First-principles data

intermetallic VFePt₂ (P4/mmm) by r2SCAN+rVV10 (remark: doubtful) -> volume 14 Å³ per atom
magnesium mercury telluride MgHg₃Te₄ (P4̄3m) by PET-MAD-S 1.6+D3(BJ) (machine-learned potential) -> volume 34 Å³ per atom
calcium vanadium oxide CaV₂O₅ (Pmmn) by r2SCAN+U -> volume 12 Å³ per atom
SrCu6Al (Immm) by r2SCAN -> volume 16 Å³ per atom
intermetallic PtAu (Pm3̄m) by TPSS -> volume 16 Å³ per atom
AgAlGeS₄ (I4̄), uniaxial strain ε = +2% along [001] by PET-OMAD-S+D3(BJ) (machine-learned potential) -> volume 21 Å³ per atom
intermetallic ScHf₅ (P6̄2m) by r2SCAN -> volume 23 Å³ per atom
TaMo₄CN₄ (P3m1) by r2SCAN -> volume 10 Å³ per atom
LiLa2FeO6 (R-3), -3% biaxial strain in the (11-20) plane by MACE-MPA-0 (machine-learned potential) (remark: not the ground state) -> volume 11 Å³ per atom
intermetallic Y₂Pt₁₀In₃Ga (Amm2) by PET-OMat-S (machine-learned potential) -> volume 17 Å³ per atom
Ge2As2Te5 (P-3m1) by r2SCAN+rVV10 -> volume 27 Å³ per atom
NaSn2F5 (P42/nbc) by r2SCAN -> volume 17 Å³ per atom [observed: volume 17.40 Å³/atom (diffraction)]
CsO₃I (R3m) by r2SCAN -> volume 20 Å³ per atom [observed: volume 20.37 Å³/atom (296 K, diffraction)]
Al4GeHfO10 (Amm2) by PBEsol0+SOC -> volume 10 Å³ per atom
intermetallic NbFeRu₂ (Fm3̄m) by r2SCAN -> volume 15 Å³ per atom
Ga₅P₃Sb₂ (R3m), under biaxial strain of +3% in the (112̄0) plane by HSE06 -> volume 25 Å³ per atom
Ag₂ZnGeTe₄ (I4̄2m) by HSE12s -> volume 31 Å³ per atom
scandium aluminum nitride ScAl₃N₄ (Pm) by PBEsol -> volume 11 Å³ per atom
WGe2 (Fddd) by r2SCAN -> volume 15 Å³ per atom
intermetallic FeNi₄Zn₃ (P4/mmm) by r2SCAN -> volume 12 Å³ per atom
BaMo₂O₂(P₂O₇)₂ (P2₁/c) by r2SCAN+U -> volume 13 Å³ per atom [observed: volume 13.17 Å³/atom (diffraction)]
cesium sodium telluride CsNa₅Te₃ (Cmcm) by r2SCAN+rVV10 -> volume 33 Å³ per atom
intermetallic TaCu₂ (Fmmm) by PET-OMat-S (machine-learned potential) -> volume 14 Å³ per atom
SrCuSbS₃ (Pbam) by r2SCAN -> volume 24 Å³ per atom